Computed values

| formula | symmetry | system | experimental value | functional | remark | result |
|---|---|---|---|---|---|---|
| cubic boron phosphide | - | -3.6% biaxial strain in the (111) plane, other dimensions held | unstrained BP (adamantine, F-43m): band gap = 2.0 eV (300 K) | PBEsol+D3(BJ) | - | calculated Eg 0.7 eV |
| Hf3TiCu2 | Amm2 | - | - | DFT-PBEsol | - | mean density of states in a window of roughly ±0.2 eV centred on EF 0.557 states/eV per atom |
| SrRh₂Al₁₀ | Cmcm | - | - | DFT-r2SCAN | - | strontium 4d density of states at the Fermi energy per eV per strontium atom 0.16; rhodium 4d density of states at the Fermi energy per eV per rhodium atom 0.15; aluminum 3p density of states at the Fermi energy per eV per aluminum atom 0.11 |
| K₂Te₂O₅ (potassium ditellurite) | P2₁/c | - | - | DFT-r2SCAN | - | stiffness matrix element C46 -0.5 GPa |
| PrNi₅ | P6/mmm | - | formation enthalpy = -161 kJ/mol (298 K, uses interpolated dissolution enthalpy for Pr, aluminium solution calorimetry) | AM05 | - | heat of formation -0.2 eV per atom |
| Eu4Hf13N21 | C2/m | - | - | DFT-PBEsol | the magnetic order is undecided | largest site-resolved magnetic moment 6.14 μ_B; μ0M 0.61 T; magnitude of the spin polarisation P at the Fermi energy 98 %; energy by which FM order is favored over the best competing order 1 meV per magnetic atom |
| Ba₂Pt₄InGa₃ | P4̄m2 | - | - | DFT-r2SCAN | - | optical reflectivity R at 450 nm 41 %; optical reflectivity R at 550 nm 60 %; optical reflectivity R at 633 nm 65 %; optical reflectivity R at 650 nm 65 % |
| Zr₂Ti₅Co₂Rh | P4/mbm | - | - | DFT-r2SCAN | - | mean imaginary part of the interband dielectric function from 800 to 2500 nm 50 |
| V₄O₉(100) | Pnma | terminated by O over V, O and O | - | DFT-r2SCAN | - | tensile surface stress τ averaged over in-plane directions -1.3 N/m |
| Ho₂Ni₃B₆ | Cmmm | - | - | DFT-r2SCAN | - | average volume of holmium atoms by Bader partitioning 13.3 Å^3; average volume of nickel atoms by Bader partitioning 11.3 Å^3; average volume of boron atoms by Bader partitioning 8.9 Å^3 |
| Cs₃PmTm₂Te₆ | C2/m | - | - | r2SCAN+rVV10 shifted to the HSE06 gap | 4f levels left out | calculated energy difference ΔE (absorption onset minus band gap) 0.89 eV; direct optical absorption onset E_onset at 10 μm⁻¹ 2.89 eV; coefficient of direct absorption for 589 nm light 0.00 per μm; photovoltaic efficiency limit of a 0.5 μm film from direct optical transitions 5.0 % |
| Sr₂GeSb₂ | P2₁/c | - | - | DFT-HSE06 | - | calculated Eg 0.7 eV |
| YIrF₇ | P2₁/c | - | - | DFT-HSE06 | - | largest absolute integrated magnetization in any Ir atomic sphere 0.53 μ_B |
| C₉H₈N₄ | P4₂/n | - | - | r2SCAN+rVV10 | - | convex hull distance ΔE_hull 484 meV/atom; atomization energy per atom 4.82 eV per atom; mass per unit volume 1.29 g cm⁻³ |
| La₂ZrSe₅ | Pnma | at 300 K | - | r2SCAN+rVV10 | - | median mean free path of heat-carrying phonons 18 nm; median speed of heat-carrying phonons 2.1 km s⁻¹; median τph (heat carriers) 7.2 ps |
| C₆H₅NO₅S | P1̄ | - | - | r2SCAN+rVV10 | - | effective mass of electrons 5.90 m_0 |
| Sb6SeTe8 | C2/m | sheet, 2 layers | - | rVV10 | - | cleaving energy 0.4 J m⁻² |
| Rb3Tl3CrCl8 | C2/m | - | - | DFT-HSE06 | - | largest absolute integrated magnetization in any Cr atomic sphere 3.50 μ_B |
| NbCrAs₂ | P3̄m1 | - | - | DFT-r2SCAN | - | largest site-resolved magnetic moment 3.05 μ_B; μ0M 0.57 T; magnitude of the spin polarisation P at the Fermi energy 22 %; energy by which FM order is favored over the best competing order 16 meV per magnetic atom |
| TlHF₂ | R3̄m | - | - | DFT-r2SCAN | - | orientationally averaged effective hole mass (harmonic average) 3.219 m_0 |
| orthorhombic barium germanate | - | - | - | DFT-r2SCAN | - | stiffness matrix element C11 97.1 GPa; stiffness matrix element C12 48.6 GPa; stiffness matrix element C13 33.2 GPa; stiffness matrix element C22 96.8 GPa; stiffness matrix element C23 35.4 GPa; stiffness matrix element C33 80.0 GPa |
| Mg₃Sn₂O₇(110) | Cmc2₁ | terminated by O over Mg, from the bulk band edges | - | DFT-HSE06 | - | surface IP 8.1 eV |
| Pb₂MgTeO₆ | R3̄ | - | Pb2MgTeO6 (Fm-3m): volume = 12.79 Å³/atom (diffraction) | DFT-r2SCAN | - | volume per atom 13 Å^3/atom |
| Ba₃SrNb₂O₉ | P3̄m1 | - | - | DFT-r2SCAN | - | heat of formation -3.2 eV per atom |